Tl3Cr2PaS6 in C2/m was studied in r2SCAN, where its NN Cr–S separation equals 2.43 Å, its NN Pa–S separation equals 2.65 Å and its NN Tl–S separation equals 3.26 Å.
ZrTiFe in Imma was studied in r2SCAN, where its ħω_p (intraband, unscreened) equals 2.85 eV, its lowest bare plasma energy over all polarisations equals 2.45 eV, its lowest bulk plasmon energy equals 9.13 eV, its plasmonic quality factor −ε1/ε2 at 633 nm equals 0.05, its total solar absorptance of an opaque surface equals 40 % and its T_vis of a 10 nm film equals 18 %.
TcMnO4F in #12 was studied in r2SCAN+U, where its NN Tc–O separation equals 1.71 Å and its NN Mn–F separation equals 2.02 Å.
Within r2SCAN, WPd6Au in P4/mmm is found to have a DOS at EF of 0.34 per eV per atom.
Cs6SrCl8 in R-3 was studied in r2SCAN+rVV10, where its NN Sr–Cl separation equals 2.89 Å and its NN Cs–Cl separation equals 3.44 Å.
Within r2SCAN, RhFe3As4 in #6 is found to have an elastic tensor component C11 of 189 GPa, an elastic tensor component C12 of 58.6 GPa, an elastic tensor component C13 of 70.7 GPa, an elastic tensor component C22 of 140 GPa, an elastic tensor component C23 of 42.6 GPa and an elastic tensor component C33 of 180 GPa.
Within r2SCAN+SOC, GaZn2Cu4Mg in #123 is found to have a formation enthalpy of -0.10 eV atom⁻¹.
Within r2SCAN+rVV10, the (101) surface of TlGe3SbTe5 in Cm is found to have a surface energy γ of 0.33 J/m².
Within r2SCAN, a-Fe52Co30P11B7 (remark: a learned potential made the glass) is found to have a gravimetric density of 7.612 g cm⁻³, a mean coordination of 12.395, a mean nearest-neighbour bond distance of 2.517 Å and a per-atom formation energy of -0.053 eV atom⁻¹.
AlZn2Mg3Y3 in #189 was studied in r2SCAN, where its mean atomic volume equals 23.1 Å^3/atom.
cubic Heusler GaMn3 ((111) in-plane biaxial strain of +2%) was studied in LDA, where its electronic density of states near the Fermi level (within about 0.2 eV) equals 1.141 states/eV per atom, its average Fermi velocity equals 1.598 10⁵ m/s, its maximum spin magnetic moment on a single atom equals 2.033 μ_B, its magnetocrystalline anisotropy per atom (positive favours an easy axis over an easy plane) equals -0.005 meV atom⁻¹, its magnetocrystalline anisotropy energy density (positive for an easy axis) equals -0.074 MJ/m³ and its orbital moment of the most magnetic element equals 0.029 μ_B. As measured, unstrained GaMn3 (D0_22, I4/mmm) has a magnetic anisotropy constant of 1 MJ/m³ (298 K). As measured, unstrained GaMn3 (I4/mmm) has an ordered moment of 3 μB (powder, for Mn, neutron diffraction).
Within r2SCAN+rVV10, Cs4IrO4 in I4/m is found to have a mean atomic volume of 23.8 Å^3/atom.